DFT results

- Nb3 Ni1 Si3 (C2/m): r²SCAN, harmonic, at constant volume harmonic heat capacity C_V at 298 K (r2SCAN) 150.5 J/(mol K)
- Ca2 La2 Pd1 Pt2 (C2/m): r2SCAN E_above_hull 82 meV/atom, atomization energy per atom 4.81 eV atom⁻¹, density of states at the Fermi energy 0.50 per eV per atom, bare Sommerfeld coefficient 8.33 mJ/(mol K²), density 7.09 g/cm³, energy of formation including the spin-orbit interaction -0.856 eV atom⁻¹
- Al4 Co1 Ni1 Pt2 (P4mm): PBEsol+DMFT electronic heat capacity coefficient 9.536 mJ/(mol K²)
- Pd3AuSn (C2/c): r2SCAN E_above_hull 43 meV/atom, atomization energy per atom 4.15 eV atom⁻¹, density of states at the Fermi energy 0.38 per eV per atom, bare Sommerfeld coefficient 4.45 mJ/(mol K²), density 12.85 g/cm³, energy of formation including the spin-orbit interaction -0.356 eV atom⁻¹
- Mn2Ta2CSi2 (I4/mmm): PBEsol+DMFT electronic heat capacity coefficient 30.975 mJ/(mol K²)
- Nb2PtSi2 (C2/m): r2SCAN E_above_hull 42 meV/atom, atomization energy per atom 6.31 eV atom⁻¹, density of states at the Fermi energy 0.19 per eV per atom, bare Sommerfeld coefficient 2.30 mJ/(mol K²), density 9.36 g/cm³, energy of formation including the spin-orbit interaction -0.728 eV atom⁻¹
- kesterite Ag2ZnGeS4 (I-4): first-order quasi-harmonic phonons in HSE06 (with r²SCAN's k-mesh correction) coefficient of linear thermal expansion α_L at room temperature, averaged over directions (HSE06 hybrid functional) 8.9 10⁻⁶/K, mean α_L (HSE06, 300–1000 K) 9.7 10⁻⁶/K, average Grüneisen parameter at room temperature (HSE06) 0.93, thermal pressure coefficient γ_V at room temperature calculated with HSE06 1.61 MPa/K, HSE06-calculated bulk modulus in the Reuss approximation at room temperature 58.8 GPa, C_p(300 K) from HSE06 184.0 J/(mol K)
- Co1 Si1 Ti1 (P4/nmm), at 10 GPa: PBEsol+DMFT electronic heat capacity coefficient 7.350 mJ/(mol K²)
- Sc(HCO2)3 (R-3c): r²SCAN+rVV10 heat capacity at constant volume (50 K) 43 J/(mol K), heat capacity at constant volume (100 K) 91 J/(mol K), heat capacity at constant volume (200 K) 144 J/(mol K), heat capacity at constant volume (298 K) 174 J/(mol K), heat capacity at constant volume (600 K) 234 J/(mol K), heat capacity at constant volume (1000 K) 274 J/(mol K)
- tetragonal Mo2B (I4/mcm): PBEsol+DMFT at 600 K with a fixed double counting, paramagnetic DMFT gap in the paramagnetic phase 0.0 eV, DMFT mass enhancement 1/Z 1.10, γ_DMFT per f.u. 5.5 mJ/(mol K²), largest DMFT instantaneous local moment m_inst along the spin quantisation axis 1.74 μ_B, largest dynamically screened local magnetic moment along a single axis in the paramagnetic phase (DMFT) 0.09 μ_B [experiment: band gap = 0 eV (a metal, no gap), Sommerfeld coefficient = 8.52 mJ/(mol K²)]
- La1 Ni1 Sb1 (F-43m): r2SCAN heat capacity at constant volume (50 K) 34.2 J/(mol K), heat capacity at constant volume (100 K) 59.4 J/(mol K), heat capacity at constant volume (200 K) 70.5 J/(mol K), heat capacity at constant volume (298 K) 72.9 J/(mol K), heat capacity at constant volume (600 K) 74.4 J/(mol K), heat capacity at constant volume (1000 K) 74.7 J/(mol K)
- Ge1 Ru5 (P2/m), +2% [010] uniaxial strain: PBEsol+DMFT electronic heat capacity coefficient 17.970 mJ/(mol K²)
- Co1 In1 O6 Sr3 (R-3c): r²SCAN+U heat capacity at constant volume (50 K) 34 J/(mol K), heat capacity at constant volume (100 K) 98 J/(mol K), heat capacity at constant volume (200 K) 184 J/(mol K), heat capacity at constant volume (298 K) 224 J/(mol K), heat capacity at constant volume (600 K) 260 J/(mol K), heat capacity at constant volume (1000 K) 268 J/(mol K)
- Ni2TiIn (P4/mmm): r2SCAN E_above_hull 40 meV/atom, atomization energy per atom 4.45 eV atom⁻¹, density of states at the Fermi energy 0.50 per eV per atom, bare Sommerfeld coefficient 4.68 mJ/(mol K²), density 8.12 g/cm³
- Al8 Ba3 Mg3 (Immm): r2SCAN E_above_hull 40 meV/atom, atomization energy per atom 3.05 eV atom⁻¹, density of states at the Fermi energy 0.24 per eV per atom, bare Sommerfeld coefficient 7.8 mJ/(mol K²), density 3.27 g/cm³
- Hf1 Te3 (Cmcm): r²SCAN+rVV10 E_above_hull 19 meV/atom, atomization energy per atom 4.27 eV atom⁻¹, density of states at the Fermi energy 0.26 per eV per atom, bare Sommerfeld coefficient 2.48 mJ/(mol K²), density 7.88 g/cm³, energy of formation including the spin-orbit interaction -0.719 eV atom⁻¹
- beta-GaSe (P63/mmc): r²SCAN+rVV10 equilibrium volume at room temperature 24.82 Å³ per atom, density ρ at room temperature 4.97 g/cm³, static-lattice bulk modulus 27 GPa, bulk modulus B at 0 K 26 GPa, bulk modulus B at room temperature 24 GPa, C_p(300 K) 47.2 J/(mol K) [experiment: volume = 24.24 Å³/atom (diffraction), density = 5.03 g/cm³ (hexagonal), heat capacity = 48.5 J/(mol K) (298 K); GaSe (P-6m2): bulk modulus = 28.6 GPa (the Reuss average, which is a lower bound, from measured elastic constants)]
- ordered SrGa2.5Al1.5 (P-4m2): r2SCAN E_above_hull 48 meV/atom, atomization energy per atom 3.25 eV atom⁻¹, density of states at the Fermi energy 0.20 per eV per atom, bare Sommerfeld coefficient 2.30 mJ/(mol K²), density 4.69 g/cm³
- Ga5 Ir2 La1 (Immm): r2SCAN E_above_hull 54 meV/atom, atomization energy per atom 4.70 eV atom⁻¹, density of states at the Fermi energy 0.39 per eV per atom, bare Sommerfeld coefficient 7.36 mJ/(mol K²), density 9.79 g/cm³, energy of formation including the spin-orbit interaction -0.644 eV atom⁻¹
- Pt3Mn4 (R3), at 10 GPa: PBEsol+DMFT (remark: not the ground state) electronic heat capacity coefficient 94.43 mJ/(mol K²)
- Ca1 Ni2 Si3 (C2/m): r2SCAN E_above_hull 54 meV/atom, atomization energy per atom 4.76 eV atom⁻¹, density of states at the Fermi energy 0.24 per eV per atom, bare Sommerfeld coefficient 3.42 mJ/(mol K²), density 4.61 g/cm³
- a-Ge–Si–As–Se (19 at.% Ge, 22 at.% Si, 7 at.% As and 52 at.% Se): r²SCAN+rVV10 (remark: a learned potential made the glass) S_vib(300 K) 4.31 k_B per atom, phonon zero-point energy 35.3 meV/atom
- Si0.36La0.14Te0.5O1.93 glass: r²SCAN+rVV10 (remark: a learned potential made the glass) S_vib(300 K) 2.51 k_B per atom, phonon zero-point energy 75.7 meV/atom
- Rh7Te (Fm-3m): r2SCAN E_above_hull 87 meV/atom, atomization energy per atom 5.06 eV atom⁻¹, density of states at the Fermi energy 0.94 per eV per atom, bare Sommerfeld coefficient 17.76 mJ/(mol K²), density 12.18 g/cm³, energy of formation including the spin-orbit interaction -0.005 eV atom⁻¹